Computed values

Crystal; Space group; System; Method; Remark; Result; lab value
Cs2HBr; R-3m; -; G0W0 with the Bethe-Salpeter equation (from r2SCAN); estimated for the indirect exciton, with the direct one at 4.69 eV; calculated G0W0+BSE optical gap 4.56 eV; -
AuCu; Amm2; -; MACE-MPA-0 (machine-learned potential); -; volume 16.1 Å^3/atom; AuCu (P4/mmm): volume = 14.39 Å³/atom (diffraction)
CsAuTe; Pnma, No. 62; -; HSEsol; -; "calculated smallest direct band-gap energy Eg,dir 2.35 eV; crystallographic density Dx 6.28 g/cm³; E_hull (compound itself excluded from the hull) 19 meV/atom"; -
Pb4MnTe5; P-3m1; -; r²SCAN; -; "crystallographic density Dx 7.69 g/cm³; E_hull (compound itself excluded from the hull) 44 meV/atom; cohesion energy 3.06 eV atom⁻¹"; -
half-Heusler ScNiBi; -; -; r²SCAN; -; total magnetic moment per atom 0.00 μ_B/atom; -
ordered FeGa0.5Al1.5; P4mm, No. 99; no spin; r²SCAN; -; bulk modulus B0 164 GPa; -
KFeSe2; C2/m, No. 12; -; r²SCAN; -; calculated bandgap 1.17 eV; -
Cs2MnO3; P2_1/m, No. 11; -; r2SCAN+U; -; enthalpy of formation -1.78 eV atom⁻¹; -